BaBiNaO₆Ti (F4̄3m) by MACE-MPA-0 (machine-learned potential) => enthalpy of formation -2.18 eV/atom
monoclinic Cd$_{2}$Sn$_{2}$S$_{3}$Se (Cm, monoclinic) by r2SCAN meta-GGA => V/N 25.1 A^3/atom
cubic Ca$_{3}$Ni$_{4}$In$_{4}$ (I-43m, cubic) by r2SCAN meta-GGA => computed bandgap 0.00 eV
tetragonal HfZrRu$_{2}$ (P4/mmm, tetragonal) by r2SCAN meta-GGA => maximum ρλ over the transport axes 20.2 ×10⁻¹⁶ Ω m²
orthorhombic Cr$_{5}$Rh$_{6}$Zn (Immm, orthorhombic) by r2SCAN meta-GGA => plasma frequency 3.20 eV, √⟨v_F²⟩ 2.37 ×10⁵ m/s, ρ$_{0λ}$ product 12.7 ×10⁻¹⁶ Ω m², minimum plasma energy ħω_p 2.95 eV, Drude plasma energy (maximum over directions) 3.35 eV, resistivity–mean free path product along the best axis 11.5 ×10⁻¹⁶ Ω m²
orthorhombic AgCrZrSe$_{4}$ (Imma, orthorhombic) by r2SCAN meta-GGA => dE_g/dP -34.8 meV/GPa, computed bandgap volume deformation potential α$_{V}$ 2.34 eV, computed rate of change of the minimum vertical gap with the natural logarithm of volume 2.34 eV, logarithmic volume derivative of the magnetic moment 0.52, hydrostatic bulk modulus 67.2 GPa
ScAuSn (P63mc) by r2SCAN meta-GGA => σ$_{abs}$/V for a small spherical nanoparticle in water at λ = 400–700 nm 11 μm²/μm³, σ$_{abs}$/V for a small spherical nanoparticle in water at λ = 700–1350 nm 2.9 μm²/μm³
SnS2 (P21/c), -1% biaxial strain in the (100) plane by HSE06+D3 => V/N 28.9 A^3/atom
Y2TaB6 (P6/mmm) by r2SCAN meta-GGA => principal EFG component V$_{zz}$ at the Y site -0.15 ×10²¹ V/m², quadrupole asymmetry parameter for yttrium 0.00, principal EFG component V$_{zz}$ at the Ta site 15.3 ×10²¹ V/m², quadrupole asymmetry parameter for tantalum 0.00, Ta quadrupolar coupling magnitude 1170 MHz, maximum tantalum nuclear quadrupole resonance (NQR) frequency 251 MHz
P4/mmm TiAl(110) on Fm-3m Li2S(111) by r2SCAN+rVV10 with HSE06 band edges (remark: this method failed a lab check: a barrier's change between two metals on one substrate) => n-SBH 1.52 eV, p-SBH 2.81 eV
Cmcm CrB(111) on Pmc21 AlGaN2(110) [wurtzite (10-10)], fit 2 by r2SCAN+rVV10 => smallest cross-interface atomic separation 1.58 Å, interfacial dipole shift 1.11 eV
ferberite (iron tungstate) (P2/c, monoclinic) by DFT (PBEsol) => V/N 10.8 A^3/atom; vs lab value: volume = 11.13 Å³/atom (diffraction)
orthorhombic MnRhBi$_{3}$ (Cmmm, orthorhombic) by r2SCAN+rVV10 => Mn 3d PDOS per atom integrated over occupied states 5.5, manganese 3d band centre (filled states only, Fermi level at zero) -3.36 eV, Rh 4d PDOS per atom integrated over occupied states 8.5, rhodium 4d band centre (filled states only, Fermi level at zero) -2.81 eV, Bi 6s PDOS per atom integrated over occupied states 1.9, bismuth 6s band centre (filled states only, Fermi level at zero) -10.97 eV
rhombohedral Sc$_{2}$In$_{2}$AlN$_{5}$ (R-3m, rhombohedral) by GW (G₀W₀@r2SCAN) => computed lowest direct band-gap energy E$_{dir}$ 2.848 eV
orthorhombic Cs$_{2}$WSe$_{4}$ (Pnma, orthorhombic) by r2SCAN+rVV10 => computed lowest direct energy gap with spin–orbit effects 1.75 eV
trigonal aluminum monotelluride (P-3m1, trigonal) by r2SCAN+rVV10 shifted to the HSE06 gap => computed offset of the absorption onset above the band gap 1.02 eV, direct optical absorption onset E$_{onset}$ at 10 μm⁻¹ 3.17 eV, direct optical absorption coefficient α at λ = 589 nm 0.00 per μm, theoretical maximum power conversion efficiency of a 0.5 μm thick solar cell from direct absorption 7.8 %